Computed values

A (1 1 0) slab of niobium nitride Nb4N5 (I4/m) (top layer NbN, then NbN) was studied in DFT-r2SCAN, where its E_vac − EF equals 3.0 eV. The (111) surface of FeSi2 (P4/mmm) was studied in DFT-r2SCAN, where its E_vac − EF equals 4.9 eV. When FeSi2 (Cmce) is measured, the work function is 4.7 eV (film, ultraviolet photoelectron spectroscopy). an intermetallic Pt5Zn4Ga(1 0 1) slab (P4/mmm) (8.4 Å thick film) was studied in vdW-DF2, where its E_vac − EF equals 5.2 eV. Within DFT-r2SCAN, the (10-11) surface of Sr3ZnRhO6 (R-3c) (ending in O over SrZn) is found to have an E_vac − EF of 3.7 eV. a 6H-Ba3YIr2O9(10-11) slab (top layer BaO, then Y) was studied in DFT-r2SCAN, where its E_vac − EF equals 2.0 eV. The (10-11) surface of SmCrGe3 (P63/mmc) (ending in Ge over Sm) was studied in DFT-r2SCAN, where its E_vac − EF equals 3.8 eV. A (10-10) film of Ni2Zn2Ge (about 14 Å thick (on the ordered crystal's own axes), with Pt for the outermost Ni) was studied in DFT-HSE06, where its E_vac − EF equals 4.7 eV. Within DFT-r2SCAN, an intermetallic La3In5(0 0 1) slab (Cmcm) (top layer a half-occupied layer of In, then LaIn3) is found to have an E_vac − EF of 3.8 eV. Within DFT-r2SCAN, the (001) surface of FeSnRuO6 (P42nm) (ending in half a plane of SnO2 over FeO2) is found to have an E_vac − EF of 5.7 eV. Within DFT-PBEsol, a (101) film of ZrRh5Al4 (about 9 Å thick (on the ordered crystal's own axes)) is found to have an E_vac − EF of 4.0 eV. Within SOGGA, the (11-20) surface of HfTiN (P3m1) (15.5 Å film) is found to have an E_vac − EF of 3.1 eV. Within DFT-r2SCAN, a rutile-type WO2(1 0 1) slab (9.4 Å thick film) is found to have an E_vac − EF of 3.9 eV. Measurements on WO2 (P21/c) find a work function of 4.95 eV. The (0001) surface of YZnSn (P63/mmc) (ending in Y over Zn) was studied in DFT-r2SCAN, where its E_vac − EF equals 3.1 eV. A (1 1 0) slab of yttrium cobalt germanide YCoGe2 (Cmcm) (NM calculation) was studied in DFT-r2SCAN, where its E_vac − EF equals 3.5 eV. The (110) surface of Tb4FeGa12 (Im-3m) (ending in 2 Ga over 2 Ga and Tb2FeGa2) was studied in DFT-r2SCAN, where its E_vac − EF equals 4.0 eV. Within DFT-r2SCAN, an intermetallic Cu2HfIn(2 1 1) slab (Fm-3m) is found to have an E_vac − EF of 4.0 eV.